compound  space group  theory  result  measured
filled skutterudite LaOs4Sb12  -  DFT-r2SCAN  electric field gradient V_zz at La 0.00 ×10²¹ V/m²; electric field gradient V_zz at Sb -21.7 ×10²¹ V/m²; asymmetry parameter η of the Sb EFG tensor 0.41; modulus of the antimony nuclear quadrupole coupling e²Qq/h 285 MHz; Sb NQR frequency ν_NQR (highest line) 82.8 MHz  field gradient asymmetry = 0.45 (for Sb, at 4.2 K, by nuclear quadrupole resonance, on a powder)
MgTi4S8  C2/m  DFT-r2SCAN  electric field gradient V_zz at Mg -0.69 ×10²¹ V/m²; asymmetry parameter η of the Mg EFG tensor 0.12; modulus of the magnesium nuclear quadrupole coupling e²Qq/h 3.33 MHz; Mg NQR frequency ν_NQR (highest line) 0.997 MHz  -
Ni3CuAl2  Cmmm  DFT-r2SCAN  electric field gradient V_zz at Cu -3.13 ×10²¹ V/m²; asymmetry parameter η of the Cu EFG tensor 0.26; modulus of the copper nuclear quadrupole coupling e²Qq/h 16.7 MHz; Cu NQR frequency ν_NQR (highest line) 8.42 MHz; electric field gradient V_zz at Al 0.42 ×10²¹ V/m²; asymmetry parameter η of the Al EFG tensor 0.94  -
Cs2AgCuF6  I4/mmm  r²SCAN+U  electric field gradient V_zz at Cs 0.07 ×10²¹ V/m²; asymmetry parameter η of the Cs EFG tensor 0.00; modulus of the cesium nuclear quadrupole coupling e²Qq/h 0.0058 MHz; Cs NQR frequency ν_NQR (highest line) 0.0012 MHz; electric field gradient V_zz at Ag 12.9 ×10²¹ V/m²; asymmetry parameter η of the Ag EFG tensor 0.00  -
RuPd  P4/nmm  DFT-r2SCAN  electric field gradient V_zz at Ru 0.78 ×10²¹ V/m²; asymmetry parameter η of the Ru EFG tensor 0.00; modulus of the ruthenium nuclear quadrupole coupling e²Qq/h 8.65 MHz; Ru NQR frequency ν_NQR (highest line) 2.59 MHz; electric field gradient V_zz at Pd 2.25 ×10²¹ V/m²; asymmetry parameter η of the Pd EFG tensor 0.00  -
GdAg2FeO4  P-3m1  r²SCAN+U  electric field gradient V_zz at Ag -19.6 ×10²¹ V/m²; asymmetry parameter η of the Ag EFG tensor 0.01; electric field gradient V_zz at Gd 7.79 ×10²¹ V/m²; asymmetry parameter η of the Gd EFG tensor 0.07; modulus of the gadolinium nuclear quadrupole coupling e²Qq/h 239 MHz; Gd NQR frequency ν_NQR (highest line) 120 MHz  -
C7H7CuNO6  C2/c  r²SCAN+rVV10  electric field gradient V_zz at N -6.46 ×10²¹ V/m²; asymmetry parameter η of the N EFG tensor 0.16; modulus of the nitrogen nuclear quadrupole coupling e²Qq/h 3.19 MHz; N NQR frequency ν_NQR (highest line) 2.52 MHz; electric field gradient V_zz at Cu 17.9 ×10²¹ V/m²; asymmetry parameter η of the Cu EFG tensor 0.77  -
Y6AgSi2S14  P1  DFT-r2SCAN  electric field gradient V_zz at Ag -5.90 ×10²¹ V/m²; asymmetry parameter η of the Ag EFG tensor 0.29  -
Y2In3NpTe6  C2/m  r²SCAN+rVV10  electric field gradient V_zz at Y -0.60 ×10²¹ V/m²; asymmetry parameter η of the Y EFG tensor 0.29  -
Mg4In7Sn  P-1  DFT-r2SCAN  electric field gradient V_zz at Sn 9.53 ×10²¹ V/m²; asymmetry parameter η of the Sn EFG tensor 0.03  -
CaAu2Al5  Immm  DFT-r2SCAN  electric field gradient V_zz at Ca 3.23 ×10²¹ V/m²; asymmetry parameter η of the Ca EFG tensor 0.01; modulus of the calcium nuclear quadrupole coupling e²Qq/h 3.19 MHz; Ca NQR frequency ν_NQR (highest line) 0.683 MHz  -
Ag2SnTeSe2  Cmc21  r²SCAN+rVV10  electric field gradient V_zz at Ag 5.34 ×10²¹ V/m²; asymmetry parameter η of the Ag EFG tensor 0.24; electric field gradient V_zz at Sn -9.89 ×10²¹ V/m²; asymmetry parameter η of the Sn EFG tensor 0.79; electric field gradient V_zz at Te -44.1 ×10²¹ V/m²; asymmetry parameter η of the Te EFG tensor 0.50  -
Cs2UF6  Immm  r²SCAN+U  electric field gradient V_zz at Cs -8.25 ×10²¹ V/m²; asymmetry parameter η of the Cs EFG tensor 0.29; modulus of the cesium nuclear quadrupole coupling e²Qq/h 0.684 MHz; Cs NQR frequency ν_NQR (highest line) 0.145 MHz  -
Bi12NbO20  I23  DFT-r2SCAN  electric field gradient V_zz at Bi -58.4 ×10²¹ V/m²; asymmetry parameter η of the Bi EFG tensor 0.25; modulus of the bismuth nuclear quadrupole coupling e²Qq/h 596 MHz; Bi NQR frequency ν_NQR (highest line) 98.8 MHz; electric field gradient V_zz at Nb 0.00 ×10²¹ V/m²  -
Hf2CuN  Cmcm  DFT-r2SCAN  electric field gradient V_zz at Cu 4.97 ×10²¹ V/m²; asymmetry parameter η of the Cu EFG tensor 0.25; modulus of the copper nuclear quadrupole coupling e²Qq/h 26.4 MHz; Cu NQR frequency ν_NQR (highest line) 13.3 MHz; electric field gradient V_zz at N -0.98 ×10²¹ V/m²; asymmetry parameter η of the N EFG tensor 0.61  -
PdTeICl  P-1  r²SCAN+rVV10  electric field gradient V_zz at Te 58.9 ×10²¹ V/m²; asymmetry parameter η of the Te EFG tensor 0.26; electric field gradient V_zz at I -26.5 ×10²¹ V/m²; asymmetry parameter η of the I EFG tensor 0.52; modulus of the iodine nuclear quadrupole coupling e²Qq/h 441 MHz; I NQR frequency ν_NQR (highest line) 126 MHz  -